Simulation summary

According to r2SCAN, the niobium vanadium oxide NbVO5 [Pmn2_1] (+1.6% (001) biaxial strain) has an energy difference ΔE with respect to the unstrained lattice of 3.339 meV atom⁻¹ and a mean in-plane normal stress in the tension-positive convention of 2.460 GPa.
At the PBEsol level, Ge5Nb2SiTi [C2] shows a calculated E_gap of 0.0 eV.
At the r2SCAN level, Ba2Si3O8 [P21] shows a d_NN(Si–O) of 1.58 angstrom and a d_NN(Ba–O) of 2.66 angstrom.
At the WC level, intermetallic Co3AgCu2Au2 [R3m] shows a net magnetization of 0.7 μB/atom.
According to TM, SrPtSb [P-6m2] has a cell volume per atom of 26 Å³ per atom.
According to r2SCAN+rVV10 shifted to the HSE06 gap, ClHHgO4 [Pbcm] has an E_onset (direct absorption, α = 1/μm) of 4.65 eV, a calculated offset of the absorption onset above the band gap of 0.23 eV, an E_onset (direct absorption, α = 10/μm) of 5.62 eV, an optical absorption coefficient for vertical transitions at a wavelength of 589 nm of 0.00 per μm and an ideal PCE at 0.5 μm absorber thickness (direct transitions only) of 0.0 %.
According to revTPSS, CaTi2O4-type magnesium chromite has a calculated E_gap of 1.5 eV. When MgCr2O4 (Fd-3m) is measured, the band gap is 3.1 eV (nanostructure).
According to HSE06, Ag2MgTiS4 [I-4] has a clamped-ion dielectric permittivity ε(∞) of 5.87, a real part of the refractive index of 2.42, a refractive index anisotropy (Δn) of 0.079, an electronic zero-frequency reflectivity R(0) of 0.173 and an electronic dipole polarizability of 26.8 Å³ per formula unit.